r2SCAN+rVV10 gives K3BSe3 (space group C2/c) a nearest-neighbour B–Se distance of 1.98 Å and a nearest-neighbour K–Se distance of 3.19 Å.
r²SCAN predicts that tetragonal Ti2MnPd9 (space group P4/mmm) has a bare plasma frequency ω_pl of 3.57 eV, a Fermi velocity v_F (rms) of 4.08 ×10⁵ m/s, a ρ_0 × λ of 18.5 ×10⁻¹⁶ Ω m², a min. plasma freq. of 2.61 eV, a maximum plasma frequency of 3.96 eV and a resistivity × MFP along the best axis of 15.7 ×10⁻¹⁶ Ω m².
r²SCAN predicts that ScNbS4 (space group C2/m) has an atomic volume of 24.7 Å^3/atom.
r²SCAN predicts that monoclinic TmMoO4F (space group P2_1/c) has a frequency of the strongest IR mode of 730 cm⁻¹, an infrared intensity I_IR of the strongest IR-active phonon of 1222 km/mol, a ΣI_IR of 4954 km/mol and a largest ω_LO among the polar modes of 998 cm⁻¹.
r²SCAN predicts that tetragonal MgGeN2 (space group I-42d) has a highest longitudinal piezoelectric constant e of 0.71 C/m2, a longitudinal d_max of 2.8 pC/N, a highest piezoelectric d constant for shear deformation of 8.1 pC/N, a magnitude of the piezoelectric charge constant under hydrostatic pressure of 0.0 pC/N, a largest longitudinal piezoelectric voltage constant of 35.1 mV m/N and a maximum thickness-mode electromechanical coupling coefficient k_t² of 1.9 %.
r²SCAN gives ScZr5 (space group P-62m) a real part of the dielectric constant at a wavelength of 633 nm of -1.6 and an imaginary dielectric function ε_2(633 nm) of 27.
HSE gives tetragonal CoRhPd (space group I4mm) a computed band gap of 0.00 eV.
r2SCAN+rVV10 predicts that tetragonal CsKEu2Sb2 (space group P4mm) has an electric field gradient V_zz at Cs of 1.33 ×10²¹ V/m², a η_Q(Cs) of 0.00, a Cs quadrupolar coupling magnitude of 0.111 MHz, a highest-frequency Cs NQR line of 0.024 MHz, an electric field gradient V_zz at K of -0.55 ×10²¹ V/m² and a η_Q(K) of 0.00.
r²SCAN gives monoclinic Cs(O2)4 (space group C2/m) an electric field gradient V_zz at Cs of 3.35 ×10²¹ V/m², a η_Q(Cs) of 0.33, a Cs quadrupolar coupling magnitude of 0.278 MHz and a highest-frequency Cs NQR line of 0.059 MHz.
r²SCAN predicts that Sc3AlO6 (space group Cmc21) has a r2SCAN-calculated ε_inf of 4.18.
r2SCAN+rVV10 predicts that In2Ge2O7(110) on a LaNbO4(22-1) substrate has a work of separation per unit area of 1.55 J/m2, a shortest interfacial contact distance of 2.07 Å and a potential step due to the interface dipole of 0.397 eV.
the study of doping limits (r2SCAN+rVV10, against HSE06's band edges) predicts that orthorhombic InGa3Sb3As (space group Pmn2_1) has a p-type dopability limit above the valence band edge of -0.95 eV and an n-type doping limit below the conduction band minimum of -0.42 eV.
r²SCAN gives orthorhombic Rh5ZnB2 (space group Immm) (remark: metallic, and in good metals electrons carry most of the heat) a K/G of 2.78, a longitudinal sound velocity of 5.74 km s⁻¹, a transverse speed of sound of 2.83 km s⁻¹, a mean sound speed of 3.18 km s⁻¹, a T_Debye of 412 K and a lower limit of lattice thermal conductivity of 1.2 W/mK.
HSE gives chalcopyrite AgAlS2 (space group I-42d) a computed smallest direct band-gap energy E_g,dir of 3.16 eV and a bandgap calculated with spin–orbit coupling (SOC) of 3.15 eV. As measured, it has a band gap of 3.13 eV (single crystal, room-temperature gap).
r²SCAN gives the orthorhombic Cd2GeP4 (1 0 0) surface (space group Pnma) (Cd2GeP2 termination above 2 P, from the bulk band edges) a surface ionization potential (IP) of 5.10 eV.
r2SCAN + spin-orbit coupling gives monoclinic C5H4O3 (space group P2_1/c) a valence-band spin splitting Δ_v of 0.00 meV, a spin-splitting parameter α of the valence band of 0.00 eV Å, a spin-splitting energy ΔE (CB) of 0.00 meV and a conduction-band spin-splitting coefficient α of 0.00 eV Å.
r²SCAN gives tetragonal ZrGeSb (space group P4/nmm) (remark: metallic, and in good metals electrons carry most of the heat) an electronic contribution to the thermal conductivity at 300 K (Wiedemann–Franz law) of 32 W/mK, a K/G of 1.34, a longitudinal sound velocity of 5.31 km s⁻¹, a transverse speed of sound of 3.25 km s⁻¹, a mean sound speed of 3.59 km s⁻¹, a T_Debye of 386 K and a lower limit of lattice thermal conductivity of 0.86 W/mK.
r2SCAN + spin-orbit coupling predicts that hole-type charge carriers in monoclinic CaAl2O4 (space group P2_1/c) (remark: The holes are so heavy that they may hop rather than move in bands, which the calculation assumes) has a thermoelectric power (TEP) at 300 K with doping of 1e+18 per cubic centimetre of 775 μV K⁻¹, a thermoelectric power (TEP) at 300 K with doping of 1e+19 per cubic centimetre of 577 μV K⁻¹, a thermoelectric power (TEP) at 300 K with doping of 1e+20 per cubic centimetre of 378 μV K⁻¹ and a thermoelectric power (TEP) at 300 K with doping of 1e+21 per cubic centimetre of 173 μV K⁻¹.
HSE gives trigonal BaNiO2 (space group P3_121) (constrained to the BaZnO2 lattice) a net spin moment of 0.50 μB per atom.
r2SCAN+U+rVV10 predicts that KScCrCl6 (space group C2/c) has a formation energy per atom of -2.03 eV/atom.
r2SCAN+rVV10 predicts that melt-quenched amorphous germanium-antimony-tellurium-selenium (19 at.% Ge, 28 at.% Sb, 32 at.% Te and 21 at.% Se) (remark: a learned potential made the glass) has a harmonic phonon specific heat at 100 K of 0.187 kJ/(kg K), a harmonic phonon specific heat at 150 K of 0.211 kJ/(kg K), a harmonic phonon specific heat at 200 K of 0.221 kJ/(kg K), a harmonic phonon specific heat at 250 K of 0.227 kJ/(kg K), a harmonic phonon specific heat at 300 K of 0.230 kJ/(kg K) and a harmonic phonon specific heat at 400 K of 0.233 kJ/(kg K).
GGA-PBEsol gives orthorhombic Fe2Pd3Pt2Ni (space group Amm2) (uniaxial strain ∥ [010]: -3%) a net spin moment of 0.96 μB per atom.
r2SCAN + spin-orbit coupling gives n-type carriers in tetragonal Ag2CuVTe4 (space group P-42m) (remark: The undoped crystal's own electrons and holes change the coefficient by 10 μV/K or more up to 10¹⁹ per cm³ at 600 K and up to 10²⁰ at 900 K, and the second set's often at heavier doping and lower temperature too. Those values, of which some even have their sign reversed, hang on the gap, and on giving electrons and holes the same relaxation time. r2SCAN usually makes a gap too narrow) a thermoelectric power (TEP) at 900 K with doping of 1e+18 per cubic centimetre of 275 μV K⁻¹, a thermoelectric power (TEP) at 900 K with doping of 1e+19 per cubic centimetre of 190 μV K⁻¹, a thermoelectric power (TEP) at 900 K with doping of 1e+20 per cubic centimetre of -355 μV K⁻¹ and a thermoelectric power (TEP) at 900 K with doping of 1e+21 per cubic centimetre of -256 μV K⁻¹.
r²SCAN gives La4NS3 (space group Cmmm) a real part of the dielectric constant at a wavelength of 633 nm of -1.5 and an imaginary dielectric function ε_2(633 nm) of 1.7.